Computed values

BaSrCaFeO5 [Imm2]; r²SCAN; D(E) averaged from about 0.2 eV below to about 0.2 eV above EF: 0.287 states/eV per atom; spin polarization near the Fermi level: 99.90 %; maximum spin magnetic moment on a single atom: 3.365 Bohr magnetons
Mg6GaBi [Amm2]; r²SCAN; optical reflectivity R at 450 nm: 82 %; optical reflectivity R at 550 nm: 82 %; optical reflectivity R at 633 nm: 81 %; optical reflectivity R at 650 nm: 80 %
monoclinic zirconia, Ge substitutional on Zr complexed with an O monovacancy; HSE; defect magnetic moment μ in the q = +2 state: 0 Bohr magnetons; defect magnetic moment μ in the q = 0 state: 0 Bohr magnetons; defect magnetic moment μ in the q = -1 state: 1 Bohr magnetons; defect magnetic moment μ in the q = -2 state: 0 Bohr magnetons
CaLa2GeO6 [R-3]; r2SCAN+rVV10; compression modulus: 149 GPa
Sc4P3 [I-43d]; r²SCAN; compression modulus: 105 GPa
KNaSnBr6 [P-31c]; r2SCAN+rVV10; energy above the convex hull: 43 meV/atom; atomisation energy per atom: 2.85 eV per atom; ρ_calc: 3.61 g/cm^3; SOC-corrected formation energy: -1.248 eV per atom
Zr5In4Al [P4/m]; r²SCAN; ρ_calc: 7.30 g/cm^3; energy relative to competing phases: 22 meV/atom; atomisation energy per atom: 4.60 eV per atom; density of states at the Fermi level: 0.59 per eV per atom
Zr2NiP2 [P63/mmc]; r²SCAN; main component Vzz of the EFG tensor at Zr: -0.57 ×10²¹ V/m²; Zr-site field-gradient asymmetry parameter: 0.00; magnitude of the Zr quadrupole coupling constant: 2.41 MHz; frequency of the uppermost Zr NQR line: 0.722 MHz; main component Vzz of the EFG tensor at Ni: 0.04 ×10²¹ V/m²
Ti2SnTaO8 [Cmmm]; r2SCAN+U; ratio of bulk modulus to shear modulus: 2.08; longitudinal sound velocity: 7.64 km s⁻¹; shear-wave speed cs: 4.14 km s⁻¹; mean sound speed: 4.62 km s⁻¹; characteristic Debye temperature Θ: 613 K; amorphous limit of the lattice thermal conductivity: 1.8 W/m·K
LaGaAl2 [Ama2]; r²SCAN; La 5d partial density of states at the Fermi level per eV per La atom: 0.48; La 4f partial density of states at the Fermi level per eV per La atom: 0.070; Ga 4s partial density of states at the Fermi level per eV per Ga atom: 0.020; Ga 4p partial density of states at the Fermi level per eV per Ga atom: 0.21; Al 3p partial density of states at the Fermi level per eV per Al atom: 0.22
sulfur [P3_221]; SCAN+rVV10; mean atomic volume: 24.7 Å3/atom; vs measured: S (Fddd): volume 25.76 Å³/atom (298 K, diffraction)
double perovskite Sr2AlTaO6 [Fm-3m]; r2SCAN, of the electrons alone, at long wavelengths; Δn: 0.000; optical refractive index: 2.004
LaIr2GaSi [P4/nmm]; r²SCAN; real dielectric function ε1(633 nm): 2.9; imaginary part of the dielectric function at 633 nm: 15
RbFeRhAs2 [I-4m2]; r²SCAN; calculated band gap: 0.00 eV
KAc2I7 [Cmmm]; r2SCAN+rVV10; mean atomic volume: 53.5 Å3/atom
RbZnRuCl6 [P312]; r2SCAN+rVV10 shifted to the HSE06 gap; calculated absorption edge offset above Eg: 0.03 eV; photon energy at which the direct absorption coefficient reaches 10 μm⁻¹: 3.94 eV; direct optical absorption coefficient α at λ = 589 nm: 2.3 per μm; ideal solar cell efficiency for a 0.5 μm thick absorber with direct absorption only: 11.4 %